Calculated properties

HScSe (space group P-6m2) | PET-OMat-S (machine-learned potential) | lowest optical phonon at the zone centre (negative if imaginary) 221.0 cm⁻¹
FeO8SnSr4 (space group P4/mmm) | r2SCAN+U | daylight through a 10 nm film 85 % | width of hyperbolic range 0.25 eV | mean interband ε2 from 800 to 2500 nm 0.97
KLiMnO2 (space group C2/m) | r2SCAN+U | rms displacement at 298 K (Mn, a) 0.084 Å | rms displacement at 298 K (Mn, b) 0.100 Å | rms displacement at 298 K (Mn, c) 0.094 Å | rms displacement at 298 K (O, a) 0.111 Å | rms displacement at 298 K (O, b) 0.093 Å | rms displacement at 298 K (O, c) 0.104 Å
RhPd (space group P-3m1) | r2SCAN | resistivity times mean free path, ρλ (in the basal plane) 5.120 10⁻¹⁶ Ω m² | resistivity times mean free path, ρλ (along c) 6.785 10⁻¹⁶ Ω m²
Cu2Li3O4 (space group C2/m) | r2SCAN | volume 9.7 Å³/atom [measured: volume 9.74 Å³/atom (diffraction)]
Cu2O7Sr4 (space group P21/c), missing strontium atom, site 4e at 0.29 0.73 0.44 | HSE06 | transition level above valence band (0/-2) 1.21 eV | transition level below conduction band (0/-2) 0.96 eV
Br7Cs2Ge2Rb (space group C2/m), hydrogen interstitial, in the growth that favours it most | r2SCAN+rVV10 with HSE06 band edges | formation energy with Fermi level in mid gap 1.27 eV
AgNi2Pd6 (space group I4/mmm), double counting: fixed, bands: r2scan, kelvin: 600 | r2SCAN+DMFT at 600 K with a fixed double counting | magnetic ions' share of the states at the poorer edge of the gap by DMFT, taken as 0 if there is no gap or a wide band sets it 0.00 %
half-Heusler NiSbTb | r2SCAN (remark: signs depend on the cell's orientation) | electrons' part of the Pockels coefficient (r41) 2.88 pm/V
CoF3 (space group C2/c) | r2SCAN+U | mean Bader charge (Co) 2.04 e | mean Bader charge (F) -0.68 e
As2K4Zn (space group R-3m), missing potassium atom, site 6c at 0 0 0.21 | r2SCAN+rVV10 with HSE06 band edges (remark: further charges may be stable) | unpaired electrons (charge 0) 1 | unpaired electrons (charge -1) 0.00
K2Se2 (space group P-62m) | r2SCAN and r2SCAN+rVV10 (remark: signs depend on the cell's orientation) | ions' part of the Pockels coefficient (r11) -0.10 pm/V
Pd3Cu2 (space group R-3m), at 8 GPa | r2SCAN (remark: without LO-TO splitting) | highest zone-center phonon 266 cm-1
As2Te (space group P-3m1) | r2SCAN+rVV10 (remark: metallic, and in good metals electrons carry most of the heat) | bulk over shear modulus 1.49 | longitudinal sound speed 3.55 km/s | transverse sound speed 2.11 km/s | mean sound speed 2.34 km/s | Debye temperature 238 K | minimum lattice thermal conductivity 0.51 W/(m K)
Mg3IrPt2 (space group P4/mmm) | r2SCAN (remark: metallic, and in good metals electrons carry most of the heat) | bulk over shear modulus 3.83 | longitudinal sound speed 4.02 km/s | transverse sound speed 1.77 km/s | mean sound speed 2.00 km/s | Debye temperature 240 K | minimum lattice thermal conductivity 0.69 W/(m K)
Lu2O4Sr (space group Pnma), missing oxygen atom, site 4c at 0.48 0.25 0.28 | r2SCAN with HSE06 band edges (remark: further charges may be stable) | zero phonon line (hole capture at charge +1) 2.82 eV | mean phonon energy (hole capture at charge +1) 44 meV | emission peak if radiative (hole capture at charge +1) 1.79 eV